Calculated properties

Nb$_{4}$Cr$_{2}$IrRh (P4/mmm, no. 123), superlattice period 1 + 1 by MACE-MPA-0 (machine-learned potential) -> bulk modulus B$_{0}$ 228 GPa
K$_{2}$CaHgSb$_{2}$ (Ibam, no. 72), Mössbauer signal from 121Sb nuclei by r²SCAN+rVV10 -> isomer shift (IS) at the Sb site relative to InSb 0.56 mm/s, signed quadrupole coupling constant (QCC) of Sb 11.34 mm/s, electric field gradient V$_{zz}$ at Sb -25.9 ×10²¹ V/m², asymmetry parameter of the electric field gradient at Sb 0.44
CrPtPdNi (F222, no. 22), neutral antisite Ni on the Pt sublattice, relative to the pure elements, supercell of 32 atoms by SevenNet-0 (machine-learned potential) -> defect formation enthalpy ΔH$_{f}$ 0.79 eV
Ag$_{2}$In$_{4}$BiSbS$_{4}$ (C222, no. 21) by PBEsol (remark: without LO-TO splitting) -> maximum zone-center phonon frequency (no LO-TO splitting) 264 1/cm
LiSrAmTeO$_{6}$ (Pc, no. 7) by r2SCAN -> volume magnetization μ$_{0M}$ 0.56 T
CaMg$_{8}$Pd$_{4}$ (I4/mmm, no. 139) by r2SCAN -> electronic density of states at the Fermi level N(E$_{F}$) 0.39 per eV per atom
La$_{3}$GdO$_{4}$Cl$_{4}$ (Pmm2, no. 25) by an estimate of Ce³⁺'s light (r²SCAN+U ΔSCF and a learned potential's force constants, scaled to measurement) -> estimated E$_{em}$ (Ce³⁺, 5d→4f) 3.23 eV
BaAg2ThI8 (P-1) by r²SCAN+rVV10 -> electric field gradient V$_{zz}$ at Th 12.6 ×10²¹ V/m², asymmetry parameter of the electric field gradient at Th 0.68, size of the Th NMR quadrupolar coupling C$_{Q}$ 946 MHz, highest ν$_{NQR}$(Th) 264 MHz